YNi4Zn (F-43m) by r2SCAN (remark: metallic, and in good metals electrons carry most of the heat) => bulk/shear modulus ratio 2.64, longitudinal acoustic velocity 5.31 km s⁻¹, transverse sound velocity 2.66 km s⁻¹, Debye-averaged speed of sound 2.99 km s⁻¹, θD 375 K, κ_min 1.0 W m-1 K-1
Cs₆Au₂H₃Cl (C2/m, #12) by r2SCAN+rVV10 => formation energy -0.62 eV/atom
P-3m1 HfS2(0001) on I4/mmm Rb2HgO2(101) by r2SCAN+rVV10 with HSE06 band edges => valence band discontinuity ΔEv (positive if higher in HfS₂) -0.891 eV, conduction band discontinuity ΔEc (positive if higher in HfS₂) -2.44 eV
SrCeCuS₄ (P2₁/m, #11) by HSE06 => calculated VBM–CBM gap 0.00 eV
Bi₄As₄O₁₁S (Pc, #7) by DD-RSH-CAM with spin-orbit coupling => calculated Eg^dir − Eg (DD-RSH-CAM) 0.18 eV
CsW₆O₁₆F₅ (P1, #1) by HSE06+D3 => formation energy -2.20 eV/atom
YNb₃(PO₄)₆ (R3, #146) by r2SCAN => Y 4d PDOS per atom integrated over occupied states 1.1, occupied Y 4d band center relative to the valence band maximum -3.04 eV, Nb 4d PDOS per atom integrated over occupied states 2.5, occupied Nb 4d band center relative to the valence band maximum -4.52 eV, P 3p PDOS per atom integrated over occupied states 1.0, occupied P 3p band center relative to the valence band maximum -4.99 eV
Ti₂AlB₂ (Cmmm, #65) by r2SCAN => density ρ 4.23 g/cm3, energy relative to competing phases 23 meV/atom, atomisation energy per atom 5.88 eV/atom, density of states at the Fermi energy 0.33 per eV per atom
Ti₂NiPd (Pmm2, #25) by r2SCAN => Vzz(Ni) -1.14 ×10²¹ V/m², EFG asymmetry parameter η at the Ni site 0.18, size of the Ni NMR quadrupolar coupling CQ 4.47 MHz, maximum nickel nuclear quadrupole resonance (NQR) frequency 2.25 MHz, Vzz(Pd) -1.23 ×10²¹ V/m², EFG asymmetry parameter η at the Pd site 0.46
NiAs-type aluminum phosphide (P6₃/mmc, #194), (101̄0) slab, terminated by a half layer of Al, with P beneath by r2SCAN => electron work function 4.47 eV
Ba₃CoN₃ (P6₃/m, #176) by r2SCAN => volume 22.8 Å³ per atom
fluorite-type NiSi₂(110) on orthorhombic AlGaN₂(100) [wurtzite (11-20)] by r2SCAN+rVV10 => d_min (film–substrate) 1.81 Å, interface dipole Δ 0.703 eV
rutile manganese(II) fluoride (P4₂/mnm, #136) by revPBE => volume 14.0 Å³ per atom; vs experimental value: volume = 13.11 Å³/atom (diffraction)
Sr₂OsO₅(OH) (P1, #1) by r2SCAN => formation energy -2.02 eV/atom
ScPdGe (P6̄2m, #189) by r2SCAN => electron-phonon interaction constant λel-ph 0.63, relative contribution of the three lowest phonon branches to λ 29 %, superconducting critical temperature Tc 2.6 K, superconducting Tc from anisotropic theory 2.9 K, superconducting transition temperature from the McMillan formula 2.9 K, Tc^AD 3.0 K; vs experimental value: superconducting temperature = 0.9 K (by resistivity and heat capacity, on a polycrystal)
Ru₂Co₂Cu (I4mm, #107) by PET-OMat-S (machine-learned potential) => bulk modulus B 198 GPa
CmTiO₃ (Pnma, #62) by r2SCAN+U => calculated VBM–CBM gap 1.02 eV
BiAuOS (C2/m, #12) by r2SCAN + spin-orbit coupling (remark: The undoped crystal's own electrons and holes change the coefficient by 10 μV/K or more up to 10²⁰ per cm³ at 300 K, up to 10²⁰ at 600 K and up to 10²⁰ at 900 K, and the second set's often at heavier doping and lower temperature too. Those values hang on the overlap, and on giving electrons and holes the same relaxation time. r2SCAN can close a real gap. HSE06 gives these bands a gap of 0.03 eV) => undoped Seebeck coefficient along the third-best conducting direction at 300 K -17 μV K⁻¹, undoped Seebeck coefficient along the third-best conducting direction at 600 K -33 μV K⁻¹, undoped Seebeck coefficient along the third-best conducting direction at 900 K -40 μV K⁻¹
Ir₂SiO₆ (P2₁, #4) by r2SCAN => density ρ 8.63 g/cm3, energy relative to competing phases 78 meV/atom, atomisation energy per atom 5.56 eV/atom, density of states at the Fermi energy 0.30 per eV per atom
MgZn₃Ga (P2₁/m, #11) by r2SCAN => unscreened intraband plasma energy 5.49 eV, minimum unscreened ħω_p over polarizations 4.76 eV, lowest plasmon energy 12.71 eV, plasmonic FOM (−Re ε/Im ε) at 633 nm 0.48, αs (opaque sample) 25 %, visible transmittance T_vis at a film thickness of 10 nm 8 %
CuGaSi₂As₄ (I4̄2m, #121), temperature: 300 by r2SCAN => κL along c at 300 K (r2SCAN-BTE) 25.00 W m-1 K-1
Sr2Ir4Ge3Sb (P-4m2) by r2SCAN => absorption cross section per unit volume of a small sphere in water from 400 to 700 nm 22 μm²/μm³, absorption cross section per unit volume of a small sphere in water from 700 to 1350 nm 5.3 μm²/μm³
Y₃AuS₆ (P1̄, #2), 600 K by r2SCAN => 100 × F_cubic/F_harmonic at classical thermal displacements 25, percentage share of four-phonon interactions in the scattering of heat-conducting phonons 10, percentage contribution of tunneling to thermal conductivity 12
2H-YCuO₂, (213̄0) slab, CuO₂-terminated, with 2 Y beneath by r2SCAN => energy of occupied surface states above the valence band maximum 0.34 eV, unoccupied surface-state position below the conduction band edge 0.34 eV, directionally averaged tensile surface stress -0.1 N/m